## Ni$_{2}$P (dinickel phosphide) [#140], fixed Ni$_{2}$B cell
PBEsol+DMFT results
Sommerfeld parameter γ: 1.617 mJ/(mol K²)

## Rh$_{2}$CoAl$_{3}$ [#123]
PBEsol+DMFT results
Sommerfeld parameter γ: 6.714 mJ/(mol K²)

## B11 TiAg [P4/nmm]
PBEsol+DMFT results
Sommerfeld parameter γ: 1.850 mJ/(mol K²)

## ε-tricobalt nitride (Co3N)
PBEsol+DMFT results
Sommerfeld parameter γ: 44.84 mJ/(mol K²)

## Hf$_{3}$Sc$_{3}$CoSb$_{2}$ [#189]
PBEsol+DMFT results
Sommerfeld parameter γ: 34.632 mJ/(mol K²)

## L12 VNi$_{3}$
PBEsol+DMFT results
Sommerfeld parameter γ: 47.00 mJ/(mol K²)

## CaVS3 [Cmc21]
PBEsol+DMFT results
Sommerfeld parameter γ: 19.900 mJ/(mol K²)

## Hf$_{9}$Ta$_{2}$NbO$_{3}$ [#164]
PBEsol+DMFT results
Sommerfeld parameter γ: 20.11 mJ/(mol K²)

## delafossite PdCoO$_{2}$ [#166], at 2.5 GPa
PBEsol+DMFT results
Sommerfeld parameter γ: 1.396 mJ/(mol K²)
measured: PdCoO2 (R-3m) at ambient pressure: Sommerfeld coefficient = 1.28 mJ/(mol K²)

## orthorhombic barium vanadium sulfide (BaVS3)
PBEsol+DMFT results
Sommerfeld parameter γ: 26.865 mJ/(mol K²)

## HfZrIr$_{2}$Co$_{2}$In$_{2}$ [#115], biaxial ε$_{∥}$ = -1.6%, (001) plane
PBEsol+DMFT results
Sommerfeld parameter γ: 43.472 mJ/(mol K²)

## Co$_{3}$Si [#59], (1 0 0)-oriented surface, slab thickness = 7.9 Å
PBEsol+DMFT results
Sommerfeld parameter γ: 54.44 mJ/(mol K²)

## Co$_{4}$NiAg$_{3}$ [#65]
PBEsol+DMFT results
Sommerfeld parameter γ: 266.40 mJ/(mol K²)

## ordered Zr$_{0.5}$Ti$_{0.5}$ [#164], 2/2 SL
PBEsol+DMFT results
Sommerfeld parameter γ: 2.530 mJ/(mol K²)

## Hf$_{5}$MnRh$_{4}$ [#123]
PBEsol+DMFT results
Sommerfeld parameter γ: 17.41 mJ/(mol K²)

## Co$_{4}$RuNiAl$_{2}$ [#65]
PBEsol+DMFT results
Sommerfeld parameter γ: 59.624 mJ/(mol K²)